In the lab, YRu3B2 (P6/mmm) shows a Sommerfeld coefficient of 14.88 mJ/(mol K²) (at a low temperature, from the heat capacity, on a polycrystal). r2SCAN with the coupling to phonons predicts that YRu3B2 (P6/mmm) (spin-orbit: if heavy) has a Sommerfeld coefficient γ (r2SCAN, SOC-corrected where applicable) of 13.76 mJ/(mol K²).

r2SCAN predicts that TlPt2Se3 (No. 164) has a phonon entropy at 50 K of 43.8 J/(mol K), a phonon entropy at 100 K of 102.0 J/(mol K), a phonon entropy at 200 K of 187.2 J/(mol K), a phonon entropy at 298 K of 243.0 J/(mol K), a phonon entropy at 600 K of 345.0 J/(mol K) and a phonon entropy at 1000 K of 421.2 J/(mol K).

r2SCAN predicts that BaSnSi2O6 (No. 63) has a phonon entropy at 50 K of 18 J/(mol K), a phonon entropy at 100 K of 59 J/(mol K), a phonon entropy at 200 K of 137 J/(mol K), a phonon entropy at 298 K of 200 J/(mol K), a phonon entropy at 600 K of 340 J/(mol K) and a phonon entropy at 1000 K of 458 J/(mol K).

r2SCAN gives RbAu(IO3)4 (No. 5) a CV,m at 50 K of 106 J/(mol K), a CV,m at 100 K of 194 J/(mol K), a CV,m at 200 K of 293 J/(mol K), a CV,m at 298 K of 349 J/(mol K), a CV,m at 600 K of 416 J/(mol K) and a CV,m at 1000 K of 436 J/(mol K).

r2SCAN gives Pd8AlTe2 (No. 12) an energy above the convex hull of 24 meV atom⁻¹, a cohesive energy of 4.13 eV/atom, a DOS at EF of 0.36 per eV per atom, a bare Sommerfeld coefficient of 9.5 mJ/(mol K²), a density of 10.32 g/cc and a formation enthalpy with spin-orbit coupling of -0.400 eV/atom.

r2SCAN predicts that Mg2Co3Cu (No. 166) has an energy above the convex hull of 71 meV atom⁻¹, a cohesive energy of 3.56 eV/atom, a DOS at EF of 0.66 per eV per atom, a bare Sommerfeld coefficient of 9.36 mJ/(mol K²) and a density of 5.94 g/cc.

r2SCAN gives Ba2Au12Al7 (No. 174) an energy above the convex hull of 83 meV atom⁻¹, a cohesive energy of 3.85 eV/atom, a DOS at EF of 0.31 per eV per atom, a bare Sommerfeld coefficient of 15.3 mJ/(mol K²), a density of 11.55 g/cc and a formation enthalpy with spin-orbit coupling of -0.515 eV/atom.

r2SCAN predicts that Y2Pt (Cmc21) has an energy above the convex hull of 53 meV atom⁻¹, a cohesive energy of 5.59 eV/atom, a DOS at EF of 0.87 per eV per atom, a bare Sommerfeld coefficient of 6.12 mJ/(mol K²), a density of 7.87 g/cc and a formation enthalpy with spin-orbit coupling of -0.930 eV/atom.

r2SCAN gives hexagonal Fe3Sn a Cel of 1.6 J/(mol K).

r2SCAN+rVV10 gives Ba6BiS2I3 (No. 12) an energy above the convex hull of 8 meV atom⁻¹, a cohesive energy of 4.09 eV/atom, a DOS at EF of 0.38 per eV per atom, a bare Sommerfeld coefficient of 10.9 mJ/(mol K²), a density of 5.19 g/cc and a formation enthalpy with spin-orbit coupling of -1.876 eV/atom.

r2SCAN predicts that RhAg2Au8 (No. 12) has an energy above the convex hull of 58 meV atom⁻¹, a cohesive energy of 3.49 eV/atom, a DOS at EF of 0.34 per eV per atom, a bare Sommerfeld coefficient of 8.9 mJ/(mol K²), a density of 16.71 g/cc and a formation enthalpy with spin-orbit coupling of 0.012 eV/atom.

PBEsol+DMFT predicts that Sc4RuCu (No. 123) has a γel of 9.918 mJ/(mol K²).

r2SCAN+rVV10 predicts that glassy Si0.81La0.1B0.09OxNy (N/(N+O) = 0.77) (remark: a learned potential made the glass) has a vibrational entropy at 300 K of 1.46 k_B per atom and a ZPVE of 107 meV atom⁻¹.

r2SCAN predicts that PrRhIn (No. 189) has an energy above the convex hull of 7 meV atom⁻¹, a DOS at EF of 0.73 per eV per atom, a bare Sommerfeld coefficient of 5.19 mJ/(mol K²) and a density of 8.72 g/cc.

PBEsol+DMFT gives a (0001)-cut slab of Ir4Co (roughly 11 Å in thickness, corresponding to a {111} face of the cubic parent) a γel of 23.580 mJ/(mol K²).

r2SCAN+DMFT at 600 K with a fixed double counting gives Ta5Ge3 (No. 140) a magnetic-ion PDOS normalized to the total DOS at the poorer DMFT gap edge (0 when the gap is absent or determined by a wide band) of 0.00 % and an electronic heat capacity coefficient by DMFT of 7.28 mJ/(mol K²).

PBEsol+DMFT gives RuCu3Al5 (No. 119) (ε = +2.4% along [100], all other strain components zero) a γel of 12.699 mJ/(mol K²).

PBEsol+DMFT predicts that ScNbIn (No. 107) has a γel of 9.228 mJ/(mol K²).

r2SCAN+rVV10 predicts that glassy Si0.89B0.11OxNy (N/(N+O) = 0.62) (remark: a learned potential made the glass) has a vibrational entropy at 300 K of 1.27 k_B per atom and a ZPVE of 112 meV atom⁻¹.

r2SCAN+rVV10 predicts that amorphous Si52B48 oxide (remark: a learned potential made the glass; the cells have voids) has a vibrational entropy at 300 K of 1.66 k_B per atom and a ZPVE of 116 meV atom⁻¹.

r2SCAN predicts that Zn3Ga4 (No. 148) has an energy above the convex hull of 151 meV atom⁻¹, a cohesive energy of 2.10 eV/atom, a DOS at EF of 0.35 per eV per atom, a bare Sommerfeld coefficient of 5.81 mJ/(mol K²) and a density of 6.72 g/cc.

PBEsol+DMFT predicts that AlPd2Cu (No. 225) has a γel of 3.320 mJ/(mol K²).

r2SCAN, harmonic, at constant volume predicts that ZnTi2N3 (No. 160) has a harmonic phonon specific heat Cph at 298 K using the r2SCAN functional of 114.6 J/(mol K).

r2SCAN gives Mg2Ir3Al9 (No. 63) an energy above the convex hull of 30 meV atom⁻¹, a cohesive energy of 4.69 eV/atom, a DOS at EF of 0.31 per eV per atom, a bare Sommerfeld coefficient of 10.1 mJ/(mol K²), a density of 6.41 g/cc and a formation enthalpy with spin-orbit coupling of -0.601 eV/atom.